AgPbMgF5 (P21/c) was studied in DFT-r2SCAN, where its formation energy equals -2.69 eV atom⁻¹.

K2TaSbO6 (R-3m, no. 166) was studied in DFT-r2SCAN, where its formation energy equals -2.33 eV atom⁻¹.

Within DFT-r2SCAN, NaLaTi2O6 (sodium lanthanum titanate) (Imm2, no. 44) is found to have a formation energy of -3.31 eV atom⁻¹.

TbRhSb (P63mc, no. 186) was studied in DFT-r2SCAN, where its formation energy equals -1.08 eV atom⁻¹.

Experimentally, TiCu4 (Pnma) has a formation enthalpy of -27.65 kJ/mol (calorimetry). Within DFT-r2SCAN, β′-TiCu4 is found to have a formation energy of -0.08 eV atom⁻¹.

RaLu2O4 (Cmcm, no. 63) was studied in DFT-r2SCAN, where its formation energy equals -3.44 eV atom⁻¹.

Within DFT-r2SCAN, Mg2PdGa (F-43m, no. 216) is found to have a formation energy of -0.40 eV atom⁻¹.

Within PET-MAD-S 1.6 (machine-learned potential), MgGeN2 (magnesium germanium nitride) (R3m, no. 160) is found to have a formation energy of -0.54 eV atom⁻¹.